Computed values

- Zn3GeP2Se2 (I-42d): r2SCAN+rVV10 formation energy -0.54 eV per atom
- PbHg4S5 (I4/mmm): N12 density of states within about 0.2 eV of the Fermi level 0.269 states/eV per atom
- Ca2Ga3 (Fdd2): r2SCAN bulk modulus 50 GPa
- Ga3AlP4 (P-43m): r2SCAN elastic constant (C11) 141 GPa, elastic constant (C12) 62.4 GPa, elastic constant (C44) 71.1 GPa
- ruthenium tetraoxide (C2/c), at 1.5 GPa: G0W0+BSE energy of the lowest bright exciton 3.725 eV
- BaCaZn(010) slab (Cmcm): r2SCAN adsorption energy of whole N2 in r2SCAN -1.73 eV
- 1T-niobium(IV) sulfide (P-3m1): rev-vdW-DF2 volume 19.0 Å³ per atom
- MgSb2Te4 (R-3m), temperature: 300, bands: hse06, carriers: electrons, doping: 19: r2SCAN's bands fitted to HSE06's (with spin-orbit coupling) band gap of the bands used, in HSE06 with spin-orbit coupling 0.49 eV
- Ag2GeS2Te (Imm2), +3% shear strain between [001] and [100]: HSE06 computed band gap 1.06 eV
- gamma-FeO(OH) (Cmc21): r2SCAN+U+rVV10 electron mass within layers 2.3 m_e, electron density of states mass 7.0 m_e, effective density of conduction states at 300 K 4.7e+20 per cm³, distance to the next conduction band of its spin 0.02 eV, hole mass 2.4 m_e, hole mass within layers 1.7 m_e
- TaV2Si6 (C222): MACE-MPA-0 (machine-learned potential) formation energy -0.47 eV per atom
- Sr2ZnP2 (Cmc21), Zn on P's site, site 4a at 0 0.17 0.72: HSE06 (remark: further charges may be stable) transition level above valence band (+3/+1) 0.28 eV, transition level below conduction band (+3/+1) 1.27 eV, transition level above valence band (+1/0) 0.65 eV, transition level below conduction band (+1/0) 0.90 eV, transition level above valence band (0/-1) 0.99 eV, transition level below conduction band (0/-1) 0.56 eV
- Ta4C3 (C2/m): r2SCAN resistivity times mean free path along worst axis 21.3 ×10⁻¹⁶ Ω m²
- Sr4CuRh2O9 (C2): r2SCAN+U nearest neighbours (Rh–O) 1.89 Å, nearest neighbours (Cu–O) 1.95 Å, nearest neighbours (Sr–O) 2.43 Å
- BaHfN2 (I-42d): GLLB-SC hole mass (harmonic mean over directions) 0.897 m_e
- Sr2CaRh4Sb3 (P-4m2): r2SCAN states at Fermi level with spin-orbit coupling 0.65 per eV per atom
- BaAg2Sn2 (I4/mmm): r2SCAN density 7.25 g/cm³, energy above competing phases -13 meV/atom, cohesive energy 3.29 eV/atom, states at Fermi level 0.35 per eV per atom [experiment: density 7.47 g/cm³ (ThCr2Si2 type, X-ray density, X-ray diffraction)]
- Cu2InAlSe4 (I-42m): r2SCAN rms displacement at 298 K (Se, c) 0.097 Å, rms displacement at 298 K (Se, perpendicular to c) 0.102 Å
- C12H16N2O2S (P-1): HSE06 computed least direct gap 4.82 eV, computed band gap with spin-orbit coupling 4.75 eV
- Sc2ZrPt2 (P4/mbm): r2SCAN interband ε2 (0.5 eV) 75, interband ε2 (0.75 eV) 47, interband ε2 (1 eV) 51, interband ε2 (1.25 eV) 34, interband ε2 (1.5 eV) 35, interband ε2 (2 eV) 19
- Ca3PuTe4 (P4/mmm): r2SCAN+rVV10 formation energy -1.79 eV per atom
- BaAu2GeSe2S2 (C2): r2SCAN+rVV10 mean Bader basin volume (Ba) 28.2 Å³, mean Bader basin volume (Au) 26.5 Å³, mean Bader basin volume (Ge) 14.0 Å³, mean Bader basin volume (Se) 30.1 Å³, mean Bader basin volume (S) 26.5 Å³
- CuZnP2O7 (P-1): r2SCAN hole mass (along [1−1−1]) 8.8 m_e, hole mass (at 16° from [110]) 48 m_e
- ordered GeTe0.2Se0.8 (C2/m): HSE06+SOC undoped conductivity over relaxation time (300 K) 0.0029 ×10¹⁸ per Ω m s, undoped conductivity over relaxation time (600 K) 0.24 ×10¹⁸ per Ω m s, undoped conductivity over relaxation time (900 K) 1.5 ×10¹⁸ per Ω m s
- C6H10O3 (P32), at 6 GPa: HSE06+D3(BJ) volume 6.7 Å³ per atom [experiment: C6H10O3 (P32) at ambient pressure: volume 8.81 Å³/atom (180 K, diffraction)]
- Cs2RhCl2F4 (I4/mmm): r2SCAN nearest neighbours (Rh–F) 1.91 Å, nearest neighbours (Rh–Cl) 2.34 Å, nearest neighbours (Cs–F) 3.31 Å
- CrB-type HfAl: r2SCAN plasma energy (a) 6.5 eV, plasma energy (b) 3.6 eV, plasma energy (c) 3.8 eV
- ordered Sc0.5In0.5N (P4/nmm): LDA elastic constant C33 346.5 GPa, elastic constant C44 140.5 GPa, Poisson's ratio (Hill average) 0.243, longitudinal speed of sound in a polycrystal 7.529 km/s, transverse speed of sound in a polycrystal 4.384 km/s, elastic Debye temperature 641.4 K
- KTlBaF6 (P-31c): HSE06 computed band gap 5.77 eV
- Ba6PtCuAu2 (R3): r2SCAN mean Bader charge (Ba) 1.04 e, mean Bader charge (Pt) -1.83 e, mean Bader charge (Cu) -1.32 e, mean Bader charge (Au) -1.54 e
- ZrTi2Ni (Cmcm): r2SCAN density 6.02 g/cm³, energy above competing phases 44 meV/atom, cohesive energy 5.12 eV/atom, states at Fermi level 1.18 per eV per atom
- corundum (aluminum(III) oxide), zinc–silicon complex (ZnAl–SiAl): r2SCAN metastable transition level above valence band (-1/-2) 5.97 eV